Sr2Pd4GeSi3 (P-4m2) / r²SCAN / B0: 101 GPa
Cu3TaSe3S (R3m) / r²SCAN / B0: 39 GPa
Sr₂CaZn (P4/mmm, No. 123) / r²SCAN / B0: 19 GPa
YPd4In3 (P4/mmm) / r²SCAN / B0: 121 GPa
Sr₃V₂O₃S₄ (P6₃, No. 173) / r²SCAN / B0: 54 GPa
Co2Pd (P-3m1) / r²SCAN / B0: 205 GPa
La6Al2CO (Fm-3m) / PET-OMAD-S (machine-learned potential) / B0: 60 GPa
ScNiGaN (P4/nmm, No. 129) / r²SCAN / B0: 151 GPa
Cu₂O (I4₁/amd, No. 141) / r²SCAN / B0: 96 GPa; vs experimental value: Cu2O (Pn-3m): bulk modulus 105 GPa
Ti₄GeN₃ (P6₃/mmc, No. 194) / r²SCAN / B0: 225 GPa
Mg₂Ir₄In₂B (I4/mmm, No. 139) / r²SCAN / B0: 169 GPa
NbW2Mo3Co7 (R3m) / PET-OMat-S (machine-learned potential) / B0: 226 GPa
TbAuSn (P6₃mc, No. 186) / r²SCAN / B0: 87 GPa
InP / r²SCAN+rVV10 / B0: 71 GPa; vs experimental value: bulk modulus 71 GPa (from measured elastic constants)
(H3O)Ag(HSO4)2 (P21/c) / r²SCAN+rVV10 / B0: 33 GPa
NaAgGa₂O₄ (I-4, No. 82) / r²SCAN / B0: 96 GPa